L12 CrPt3; PBE; maximum on-site magnetic moment: 2.74 μ_B; saturation magnetization: 0.52 T; abs((N_↑ − N_↓)/(N_↑ + N_↓)) at EF: 57 %; energy of the lowest non-ferromagnetic order relative to the ferromagnetic state: 27.5 meV per magnetic atom; vs experiment: ordered moment = 2.22 μB (for Cr, 300 K, ordered alloy), net moment = 0.63 μB/atom (from the magnetisation, on an annealed alloy)
LiEuCdGe (F-43m); r2SCAN; maximum on-site magnetic moment: 6.90 μ_B; saturation magnetization: 0.00 T; abs((N_↑ − N_↓)/(N_↑ + N_↓)) at EF: 0.0 %; energy of the lowest non-ferromagnetic order relative to the ferromagnetic state: -44 meV per magnetic atom
K2NiI2Br2 (I4/mmm); r2SCAN+rVV10; maximum on-site magnetic moment: 1.43 μ_B; saturation magnetization: 0.00 T; energy of the lowest non-ferromagnetic order relative to the ferromagnetic state: -192 meV per magnetic atom
CsMnVSe3 (Cmcm); r2SCAN+rVV10; maximum on-site magnetic moment: 3.89 μ_B; saturation magnetization: 0.00 T; energy of the lowest non-ferromagnetic order relative to the ferromagnetic state: -98 meV per magnetic atom
Li2CoMnS4 (I-4); r2SCAN; maximum on-site magnetic moment: 3.33 μ_B; saturation magnetization: 0.00 T; abs((N_↑ − N_↓)/(N_↑ + N_↓)) at EF: 100 %; energy of the lowest non-ferromagnetic order relative to the ferromagnetic state: -227 meV per magnetic atom
Ba8Mn13Ge3O40 (P2/m); r2SCAN+U (remark: the magnetic order is undecided); maximum on-site magnetic moment: 2.70 μ_B
Ni2CoTe2 (P21/m); PBE; maximum on-site magnetic moment: 1.01 μ_B; saturation magnetization: 0.17 T; abs((N_↑ − N_↓)/(N_↑ + N_↓)) at EF: 1 %; energy of the lowest non-ferromagnetic order relative to the ferromagnetic state: 6.8 meV per magnetic atom
KCo2F6 (Cm); r2SCAN+U; maximum on-site magnetic moment: 3.03 μ_B; saturation magnetization: 0.00 T; energy of the lowest non-ferromagnetic order relative to the ferromagnetic state: -90 meV per magnetic atom
Fe2VF6 (P42/mnm); r2SCAN+U; maximum on-site magnetic moment: 3.46 μ_B; saturation magnetization: 0.00 T; energy of the lowest non-ferromagnetic order relative to the ferromagnetic state: -19 meV per magnetic atom
NaBa2GdS4 (Fmm2); r2SCAN; maximum on-site magnetic moment: 6.97 μ_B; saturation magnetization: 0.00 T; energy of the lowest non-ferromagnetic order relative to the ferromagnetic state: -2 meV per magnetic atom
FeAg7O2 (R-3m); r2SCAN; maximum on-site magnetic moment: 3.78 μ_B; saturation magnetization: 0.00 T; abs((N_↑ − N_↓)/(N_↑ + N_↓)) at EF: 0.0 %; energy of the lowest non-ferromagnetic order relative to the ferromagnetic state: -67 meV per magnetic atom
Al2VO3(OH)3 (Pmn21); r2SCAN+U+rVV10; maximum on-site magnetic moment: 1.51 μ_B; saturation magnetization: 0.00 T; energy of the lowest non-ferromagnetic order relative to the ferromagnetic state: -1 meV per magnetic atom
LiGdTl (P63/mmc); PBE; maximum on-site magnetic moment: 7.18 μ_B; saturation magnetization: 1.19 T; abs((N_↑ − N_↓)/(N_↑ + N_↓)) at EF: 16 %; energy of the lowest non-ferromagnetic order relative to the ferromagnetic state: 20 meV per magnetic atom
CuMnCrO6 (P-1); r2SCAN+U; maximum on-site magnetic moment: 2.60 μ_B; saturation magnetization: 0.00 T; energy of the lowest non-ferromagnetic order relative to the ferromagnetic state: -23.4 meV per magnetic atom
NbNi5Ga4 (R-3m); r2SCAN (remark: the magnetic order is undecided); maximum on-site magnetic moment: 0.45 μ_B; saturation magnetization: 0.00 T; abs((N_↑ − N_↓)/(N_↑ + N_↓)) at EF: 0.0 %; energy of the lowest non-ferromagnetic order relative to the ferromagnetic state: -1 meV per magnetic atom
HgGa2CrCl8 (P-1); r2SCAN+U; maximum on-site magnetic moment: 3.35 μ_B; saturation magnetization: 0.00 T; energy of the lowest non-ferromagnetic order relative to the ferromagnetic state: -55 meV per magnetic atom
KMn2F7 (C2/c); PBE; maximum on-site magnetic moment: 3.33 μ_B; saturation magnetization: 0.59 T; energy of the lowest non-ferromagnetic order relative to the ferromagnetic state: 13 meV per magnetic atom
NaLaMn2Si2 (P4mm); r2SCAN; maximum on-site magnetic moment: 3.75 μ_B; saturation magnetization: 0.00 T; abs((N_↑ − N_↓)/(N_↑ + N_↓)) at EF: 0.0 %; energy of the lowest non-ferromagnetic order relative to the ferromagnetic state: -193 meV per magnetic atom
RbCrCl3 (P3121); PBE+U; maximum on-site magnetic moment: 3.47 μ_B; saturation magnetization: 0.35 T; energy of the lowest non-ferromagnetic order relative to the ferromagnetic state: 37 meV per magnetic atom
VO (Cmc21); r2SCAN+U+rVV10; maximum on-site magnetic moment: 2.15 μ_B
Fe2MnSi (P4/mmm); r2SCAN; maximum on-site magnetic moment: 2.70 μ_B; saturation magnetization: 1.81 T; abs((N_↑ − N_↓)/(N_↑ + N_↓)) at EF: 25 %; energy of the lowest non-ferromagnetic order relative to the ferromagnetic state: 58 meV per magnetic atom; vs experiment: Fe2MnSi (Fm-3m): saturation moment per atom = 0.575 μB (saturation magnetization)
Na3NiCoMnO6 (Cm); r2SCAN+U; maximum on-site magnetic moment: 2.63 μ_B; saturation magnetization: 0.00 T; energy of the lowest non-ferromagnetic order relative to the ferromagnetic state: -21 meV per magnetic atom
A15 V3Ga; r2SCAN; maximum on-site magnetic moment: 1.19 μ_B; saturation magnetization: 0.00 T; abs((N_↑ − N_↓)/(N_↑ + N_↓)) at EF: 0.0 %; energy of the lowest non-ferromagnetic order relative to the ferromagnetic state: -24 meV per magnetic atom
Cs4NiO5 (P-1); r2SCAN+U (remark: the magnetic order is undecided); maximum on-site magnetic moment: 0.81 μ_B; saturation magnetization: 0.00 T; energy of the lowest non-ferromagnetic order relative to the ferromagnetic state: -1 meV per magnetic atom